Calculated properties

Within r2SCAN+rVV10, LiIn2S3I in Cm is found to have a ΔEf of -0.91 eV/atom.
Within r2SCAN, the sodium technetium nitride Na4TcN3 in Cc is found to have a ΔEf of -0.33 eV/atom.
the cesium sodium thorium iodide CsNaThI6 in P-31c was studied in r2SCAN+rVV10, where its ΔEf equals -1.48 eV/atom.
Within PBEsol, YSn2 in Cmcm is found to have a ΔEf of -0.69 eV/atom. As measured, it has a formation enthalpy of -195 kJ/mol (at room temperature, by calorimetry).
ScMgB4 in P6/mmm was studied in r2SCAN, where its ΔEf equals -0.54 eV/atom.
Ag3BrCl2 in Cc was studied in r2SCAN+rVV10, where its ΔEf equals -0.56 eV/atom.
Within r2SCAN, HgZn4S4Se in Imm2 is found to have a ΔEf of -0.80 eV/atom.
the Y-Mg-Cu compound Y3Mg4Cu4 in Immm was studied in r2SCAN, where its ΔEf equals -0.14 eV/atom.